Calculated properties

With revPBE, we obtain for the (010) surface of monoclinic ordered Hf$_{0.5}$Ti$_{0.5}$Si (space group P2$_1$/m, No. 11) (film thickness 3.7 Å) (remark: doubtful: it includes the strain energy of another functional's geometry) a surface energy of 1.74 J/m2.

Calculations on the (010) surface of orthorhombic FeNiB$_2$ (space group Amm2, No. 38) (film thickness 7.0 Å) with LDA yield a mean distance to the nearest neighbour of 1.910 Å, a distance between the film's outermost nuclei of 5.571 Å and a shortest distance between two atoms of 1.758 Å.

Experiment gives MgGeO3 (Pbca) an optical gap of 5.68 eV (polycrystal, 295 K, diffuse reflectance). With PBEsol, we obtain for ilmenite-type magnesium metagermanate a calculated band gap of 3.92 eV.

Calculations on the neutral V$_{Se}$ defect (site 1 of 4) in monoclinic Nb$_3$MoS$_4$Se$_4$ (space group Pm, No. 6) (supercell size: 24 atoms) with LDA (remark: doubtful) yield a density of states within about 0.4 eV of the Fermi level of 0.560 states/eV per atom.